When Pt<sub>3</sub>Mg<sub>3</sub>Y<sub>2</sub>La in Amm2, orthorhombic is calculated with r²SCAN (remark: metallic, and in good metals electrons carry most of the heat), the ratio of bulk modulus to shear modulus is 3.11, the longitudinal sound velocity v<sub>L</sub> is 3.85 km/s, the shear sound velocity is 1.82 km/s, the average sound velocity is 2.05 km/s, the Debye temperature is 218 K and the minimal lattice thermal conductivity (k<sub>min</sub>) is 0.53 W/m·K. When IrPtMg<sub>2</sub>O<sub>8</sub> in Cmmm, orthorhombic is calculated with r²SCAN, the highest spin moment in any atom-centred sphere is 0.34 μB. When free carriers (electrons) in TaAgCs<sub>2</sub>S<sub>4</sub> in Fddd, orthorhombic is calculated with r²SCAN with spin–orbit coupling, the (S²σ/τ)_max at T = 300 K is 7.7 ×10¹⁰ W/(m K² s), the (S²σ/τ)_max at T = 600 K is 10 ×10¹⁰ W/(m K² s) and the (S²σ/τ)_max at T = 900 K is 11 ×10¹⁰ W/(m K² s). We ran r²SCAN+U+rVV10 on Cu<sub>3</sub>Cs<sub>4</sub>F<sub>10</sub> in C2/m, monoclinic and found that its incompressibility is 39 GPa. When Mg<sub>2</sub>SeO<sub>3</sub>F<sub>2</sub> in Pnma, orthorhombic (at 300 K) is calculated with r²SCAN, the a-axis lattice thermal conductivity is 5.8 W/m·K, the lattice thermal conductivity along the b axis is 8.3 W/m·K and the lattice thermal conductivity κ<sub>l</sub> in the c direction is 5.7 W/m·K. We ran r²SCAN on BeCo<sub>2</sub>Si in P4/mmm, tetragonal (elements: metals) and found that its formation energy of the most stable exchange antisite pair is -0.34 eV. When CaNbO2N in Pmc21 is calculated with r²SCAN, the ε<sub>∞</sub> is 6.21, the phonon contribution to the static permittivity is 43.1, the refractive index n is 2.49, the double refraction is 0.311, the optical reflectivity at photon energies below E<sub>g</sub> is 0.183 and the electronic polarisability is 9.41 Å³ per formula unit. We ran r²SCAN+rVV10 on HgCdSe2 in I-42d and found that its E above hull is 17 meV/atom, its cohesive energy E<sub>c</sub> is 2.34 eV/atom, its ρ is 6.82 g/cm^3 and its heat of formation with spin-orbit effects included is -0.478 eV/atom. When SnFeZnLaO<sub>6</sub> in Pc, monoclinic is calculated with r²SCAN+U, the elastic constant C<sub>46</sub> is -6.6 GPa. When BaBPO5 in P3121 (at 300 K) is calculated with r²SCAN, the cutoff frequency for 50% of the phonon heat transport is 60 cm-1 and the cutoff frequency for 90% of the phonon heat transport is 605 cm-1. We ran r²SCAN on NiErGe<sub>2</sub> in Immm, orthorhombic and found that its ε″ (interband, 0.5 eV) is 45, its ε″ (interband, 0.75 eV) is 24, its ε″ (interband, 1 eV) is 21, its ε″ (interband, 1.25 eV) is 24, its ε″ (interband, 1.5 eV) is 23 and its ε″ (interband, 2 eV) is 19. When the (001) surface of Cu3V2O9(O2) in C2/m (ending in half a plane of O over 2 O, V and O, from the bulk band edges) is calculated with r²SCAN, the CBM depth below vacuum is 7.01 eV. We ran SG4 on Al<sub>3</sub>Se<sub>4</sub> in C2/m, monoclinic and found that its calculated E<sub>g</sub> is 0.00 eV. We ran PET-OMAD-S (machine-learned potential) on Pb<sub>3</sub>Ge<sub>2</sub>Se<sub>2</sub>Te<sub>3</sub> in R3m, rhombohedral and found that its heat of formation is -0.31 eV/atom. When Th<sub>2</sub>BO<sub>8</sub>P in P2<sub>1</sub>/c, monoclinic is calculated with r²SCAN with spin–orbit coupling, the r2SCAN E<sub>g</sub> w/ SOC is 5.07 eV. When PdLuLiGe in F-43m, cubic is calculated with TASK, the harmonic average of the effective mass of holes over crystal directions is 0.160 m_e. We ran r²SCAN on AlBiSr<sub>2</sub>S<sub>5</sub> in Cmc2<sub>1</sub>, orthorhombic and found that its elastic constant C<sub>11</sub> is 106 GPa, its elastic constant C<sub>12</sub> is 30.6 GPa, its elastic constant C<sub>13</sub> is 31.6 GPa, its elastic constant C<sub>22</sub> is 66.7 GPa, its elastic constant C<sub>23</sub> is 38.7 GPa and its elastic constant C<sub>33</sub> is 66.9 GPa. When LiSrSb in Pnma is calculated with HSE06, the E (HSE06) is 66 GPa, the G-modulus is 27.6 GPa, the HSE06 bulk modulus is 36 GPa and the Poisson's ratio ν (polycrystalline) is 0.192. When the (11-20) facet of MnYBa<sub>3</sub>S<sub>6</sub> in R-3c, rhombohedral (2 Ba termination above 2 S) is calculated with r²SCAN+rVV10, the sphere-integrated magnetic moment of the topmost manganese atoms is 3.73 μB. When MnCr<sub>3</sub>Hf<sub>2</sub> in C2/m, monoclinic is calculated with r²SCAN, the incompressibility is 100 GPa. When SnScS<sub>3</sub> in R-3, rhombohedral is calculated with HSE06, the calculated minimum direct energy gap is 1.49 eV. We ran r²SCAN on FeNi4Pt in C2/m and found that its mean Bader atomic volume of iron is 10.0 Å³, its mean Bader atomic volume of nickel is 10.7 Å³ and its mean Bader atomic volume of platinum is 16.9 Å³. When Ag<sub>2</sub>Ca<sub>3</sub>Ge<sub>3</sub> in Cmcm, orthorhombic is calculated with r²SCAN, the mean Bader atomic volume of calcium is 14.6 Å³, the mean Bader atomic volume of silver is 24.9 Å³ and the mean Bader atomic volume of germanium is 28.7 Å³. When ZrB<sub>12</sub>(100) deposited on NdRhO<sub>3</sub>(100) is calculated with r²SCAN+rVV10 (remark: this method failed a lab check: work of separation), the interfacial work of separation is 3.50 J/m^2. When CsCl-type KCl is calculated with r²SCAN+rVV10 (remark: without LO-TO splitting), the highest optical phonon frequency at Γ is 132 cm-1. Experiment gives KCl (Fm-3m) a highest zone-centre phonon of 145.4 cm⁻¹. We ran r²SCAN on Ba2Ag3AlSn4 in P-4m2 and found that its heat of formation is -0.43 eV/atom. We ran PBEsol on Ag<sub>2</sub>GeS<sub>3</sub> in Cmc2<sub>1</sub>, orthorhombic (-3.6% uniaxial strain along [010], other dimensions held) and found that its E(ε) − E(0) is 8.925 meV/atom and its uniaxial stress (+ tensile, − compressive) is -3.477 GPa. We ran r²SCAN on RhKCs<sub>2</sub>H<sub>6</sub> in Fm-3m, cubic and found that its conduction-band density-of-states effective mass is 2.2 m_e, its N<sub>C</sub> (300 K) is 8.2e+19 per cm³, its energy offset of the second conduction band from the first is 1.25 eV, its hole mass is 29 m_e, its m<sub>dh</sub>* is 35 m_e and its 300 K effective density of valence-band states N<sub>V</sub> is 5.3e+21 per cm³. When Sr3LaSi8 in P-4m2 is calculated with r²SCAN, the lightness in the CIE L*a*b* color space is 74, the CIELAB red-green coordinate a* is 3, the CIELAB yellow-blue coordinate b* is 5 and the C*<sub>ab</sub> is 6. When InHfS2 in P3m1 is calculated with r²SCAN+rVV10, the average volume per atom is 23.6 A^3/atom. We ran optPBE-vdW on Ag<sub>2</sub>PdO in Cmcm, orthorhombic and found that its density of states within about 0.2 eV of the Fermi energy is 0.243 states/eV per atom. We ran r²SCAN on Sn<sub>3</sub>Ir<sub>4</sub>MgLa<sub>2</sub> in P-4m2, tetragonal and found that its Mg NQCC (absolute value) is 0.977 MHz and its maximum magnesium nuclear quadrupole resonance (NQR) frequency is 0.293 MHz.